According to DFT-PBEsol, Sb2SiO5 [P21/c, #14] has a high-frequency dielectric constant ε∞ of 4.08, a min ω_opt(Γ) of 27 cm^-1, a max. Gamma-point phonon frequency (incl. LO/TO splitting) of 1007 cm^-1 and a mean polar phonon frequency of 153 cm^-1.
According to DFT-r2SCAN, Ba2MoO5 [P4mm, #99] has a volumetric mass density of 5.27 g cm⁻³, a decomposition energy (negative if stable) of 90 meV atom⁻¹ and a cohesion energy of 5.72 eV per atom.
At the PBEsol, at 300 K with vibrations level, BaPd2P4 [I4/mmm, #139] shows a PBEsol volume at 300 K including vibrational effects of 19.67 Å3/atom.
According to rigid-ion Morse (force field), MgZn2O3 [P3m1, #156] (+1% [0001] uniaxial strain) has a mean atomic volume of 12 Å3/atom.
According to DFT-r2SCAN, NaSnS2 [R-3m] has a lowest of the three principal plasma energies of 2.03 eV, a total solar absorptance of a smooth, flat surface of 70 %, a −ε′/ε″ (633 nm) of 0.00, an optical reflectance for 633 nm light of 20 %, a light transmittance τv of a layer of thickness 10 nm under daylight illumination of 78 % and a variation of reflectance R with polarisation at 633 nm of 3 points.
According to DFT-r2SCAN, ReOs3B [P-3m1, #164] has a bulk modulus K of 406 GPa.
According to PBEsol with the coupling to phonons, Y3GaN [Pm-3m, #221] has a linear specific heat coefficient of 5.20 mJ/(mol K²).
At the DFT-PBEsol level, cubic CsCdCl3 [Pm-3m, #221] (pressure: 0.5 GPa) shows a mean atomic volume of 28 Å3/atom. Measurements on CsCdCl3 (Pm-3m) at ambient pressure find a volume of 28.12 Å³/atom (diffraction).